DFT results

[HSE06] CuAlBr2Cl2 (space group C2, monoclinic): theoretical minimum direct energy gap = 4.41 eV [experimental value: CuAlBr2Cl2 (alloy, P-42c): optical gap 4.39 eV (diffuse reflectance onset)]
[HSE06] Bi2B3O6(BO3) (space group C2): theoretical minimum direct energy gap = 5.52 eV